crystal	space group	case	method	remark	result	lab value
Hf3Ge2	P4/mbm	-	rev-vdW-DF2	-	cell parameter a 7.118 Å; lattice parameter c 3.674 Å	a = 7.06, c = 3.72 Å (U3Si2 type)
TiMnFeAl	F-43m	Sn_Al defect, substitution level 1/8	DFT (r2SCAN)	doubtful	cell parameter a 6.074 Å; mean dopant-site bond length (CN = 8) 2.698 Å; per-atom volume change ΔV/V0 1.873 %	-
WTe2 (tungsten(IV) telluride)	R3m	-	r2SCAN+rVV10	-	cell parameter a 3.543 Å; lattice parameter c 21.45 Å; calculated density 9.382 g/cm^3; average nearest-neighbor distance 2.723 Å; mean Te–neighbor distance (3 nearest neighbors) 2.723 Å	WTe2 (orthorhombic, Pmn21): density 9.43 g/cm³ (298 K)
InGa4PSb4	R3m	-	DFT (r2SCAN)	-	cell parameter a 4.306 Å; lattice parameter c 52.94 Å	-
YBrClI	P-1	-	r2SCAN+D3(BJ)	-	cell parameter a 7.860 Å; cell parameter along the b axis 7.957 Å; lattice parameter c 7.980 Å; calculated density 4.514 g/cm^3; average nearest-neighbor distance 2.854 Å; minimum first-shell distance around Cl 2.706 Å	-
Ag3VO4 (silver orthovanadate)	C2/c	-	vdW-DF2	-	cell parameter a 11.036 Å; cell parameter along the b axis 5.083 Å; lattice parameter c 10.545 Å; β 117.62 °	a = 10.188, b = 4.975, c = 10.201 Å (single crystal, 153 K, single-crystal X-ray diffraction, on the paper's own axes)
C2H3P	Cmc2_1	-	HSE06+D3	doubtful: two programs disagree under rVV10	cell parameter a 6.539 Å	-
Ti4AsN2S	P-6m2	-	DFT (r2SCAN)	-	cell parameter a 3.188 Å; lattice parameter c 11.33 Å; calculated density 5.434 g/cm^3; average nearest-neighbor distance 2.232 Å	-
cubic double perovskite strontium aluminum tantalate	-	Au_Ta defect, substitution level 1/4	hybrid DFT (HSE06)	-	cell parameter a 7.768 Å; mean dopant-site bond length (CN = 6) 1.970 Å; per-atom volume change ΔV/V0 -0.415 %	-
Ba3Mg6Pt3Ag2Au	Fmm2	-1.5% (010) biaxial strain	DFT (r2SCAN)	-	cell parameter a 6.189 Å; cell parameter along the b axis 19.18 Å; lattice parameter c 12.11 Å; calculated density 7.188 g/cm^3; average nearest-neighbor distance 2.845 Å; minimum first-shell distance around Au 2.790 Å	-
Ni2AuIn2	P3m1	Cu_Ni defect (next to 6 Au, 2 In and 3 Ni), substitution level 1/12	DFT (r2SCAN)	-	cell parameter a 4.313 Å; lattice parameter c 10.55 Å; mean dopant-site bond length (CN = 11) 2.722 Å; per-atom volume change ΔV/V0 0.371 %	-
MgZnGa4O8	R3m	-	DFT (r2SCAN)	-	cell parameter a 5.878 Å; lattice parameter c 14.34 Å; calculated density 5.765 g/cm^3; average nearest-neighbor distance 1.932 Å	-
Ba2CdB2O6	C2/m	+1% [010] uniaxial strain	DFT (r2SCAN)	-	cell parameter a 9.663 Å; cell parameter along the b axis 5.428 Å; lattice parameter c 6.536 Å; calculated density 5.569 g/cm^3; average nearest-neighbor distance 1.714 Å; minimum first-shell distance around Ba 2.752 Å	Ba2CdB2O6 (C2/m): a = 9.63 Å (on the paper's own axes)
Sr2AsI	R-3m	-	hybrid DFT (HSE06)	-	cell parameter a 4.618 Å; lattice parameter c 23.60 Å; calculated density 4.311 g/cm^3; average nearest-neighbor distance 3.207 Å	-
RbSnCl3 (rubidium trichlorostannate)	R-3	-	DFT (r2SCAN)	-	cell parameter a 8.185 Å; lattice parameter c 19.35 Å	-
Al2PSb	Pmc21	-1% biaxial strain in the (001) plane	DFT (r2SCAN)	-	cell parameter a 4.060 Å; cell parameter along the b axis 7.044 Å; lattice parameter c 6.784 Å; calculated density 3.538 g/cm^3; average nearest-neighbor distance 2.438 Å; minimum first-shell distance around Al 2.367 Å	-
Ti12Cu3Ni	I4/mmm	+2% [110] uniaxial strain	DFT (r2SCAN)	-	cell parameter a 5.835 Å; lattice parameter c 14.71 Å; calculated density 5.466 g/cm^3; average nearest-neighbor distance 2.693 Å; minimum first-shell distance around Ni 2.629 Å; largest Ni–ligand distance in the first coordination shell 2.917 Å	-
Rb3BAs2	C2/c	pressure: 3 GPa	hybrid DFT (HSE06)	-	cell parameter a 9.397 Å; cell parameter along the b axis 9.030 Å; lattice parameter c 9.327 Å; calculated density 3.758 g/cm^3; average nearest-neighbor distance 2.518 Å; minimum first-shell distance around As 1.852 Å	Rb3BAs2 (C2/c): a = 9.772, b = 9.443, c = 9.649 Å (on the paper's own axes); Rb3BAs2 (monoclinic, C2/c) at ambient pressure: density 3.334 g/cm³ (single crystal, X-ray density)
O (oxygen)	Cmcm	pressure: 1.5 GPa	r2SCAN+D3(BJ)	doubtful	cell parameter a 7.246 Å; cell parameter along the b axis 3.960 Å; average nearest-neighbor distance 1.203 Å; minimum first-shell distance around O 1.203 Å; largest O–ligand distance in the first coordination shell 1.203 Å; ΔV/V0 -7.501 %	-
layered hexagonal MgMoN2	-	In_Mo defect, substitution level 1/8	DFT (r2SCAN)	-	cell parameter a 2.950 Å; lattice parameter c 10.50 Å; mean dopant-site bond length (CN = 6) 2.218 Å; per-atom volume change ΔV/V0 2.594 %	-
CaMg2	P6_3/mmc	-	BEEF-vdW	-	cell parameter a 6.274 Å; lattice parameter c 10.070 Å	a = 6.253, c = 10.143 Å (diffraction)
CoCuF6	C2/m	Cd_Cu defect, substitution level 1/4	r2SCAN+rVV10	-	cell parameter a 4.855 Å; cell parameter along the b axis 8.203 Å; lattice parameter c 4.875 Å; mean dopant-site bond length (CN = 6) 2.197 Å; per-atom volume change ΔV/V0 3.886 %	-
Mn2RhGa	F-43m	-	DFT (PBEsol)	not the ground state	cell parameter a 5.956 Å	-
Ag4In	I4/m	Li substituting for Ag, 6.25% Li	DFT (r2SCAN)	-	cell parameter a 6.572 Å; lattice parameter c 4.171 Å; mean dopant-site bond length (CN = 12) 2.926 Å; per-atom volume change ΔV/V0 -0.701 %	-